Computed values

Ti2CS (P63/mmc) by DFT (PBEsol) -> phonon-limited (1/ρ)(dρ/dT) at T = 300 K 0.48 % per K
K4NiP2 (#166) by r²SCAN+rVV10 -> ρ 2.04 g cm⁻³, E_hull (compound itself excluded from the hull) 32 meV atom⁻¹, cohesive energy 2.63 eV/atom
LuN (lutetium(III) nitride) (#225) by r²SCAN+rVV10 -> cell volume per atom 13.2 Å3/atom [experimental value: volume 13.53 Å³/atom (diffraction)]
Sr2FeInO5 (#62) by r²SCAN+U -> cell volume per atom 14.8 Å3/atom
ScBO3 (R-3c) by DFT (PBE) -> ρ 4.42 g cm⁻³, E_hull (compound itself excluded from the hull) 837 meV atom⁻¹, cohesive energy 6.12 eV/atom [experimental value: ScBO3 (calcite type, R-3c): density 3.45 g/cm³]
Ca2(OH)4·3H2O (#5) by r²SCAN+D3 -> total magnetic moment per atom 0.00 μ_B/atom
Cs2CdPdCl6 (#139) by r²SCAN+rVV10 -> E_f -1.61 eV/atom
SrCu2ThS4 (#7) by DFT (r2SCAN) -> total magnetic moment per atom 0.00 μ_B/atom
Li2EuYbH6 (#123) by DFT (r2SCAN) -> cell volume per atom 9.7 Å3/atom
AuTl2 (#140) by DFT (r2SCAN) -> bulk modulus B 46 GPa
LaAc3Ni2Pd2 (#25) by DFT (r2SCAN) -> ρ 9.09 g cm⁻³, cohesive energy 4.51 eV/atom, total DOS at the Fermi energy 0.70 per eV per atom
Ce3NbP5 (#193) by DFT (PBE) -> ρ 6.32 g cm⁻³, E_hull (compound itself excluded from the hull) 25 meV atom⁻¹, cohesive energy 5.40 eV/atom, total DOS at the Fermi energy 1.39 per eV per atom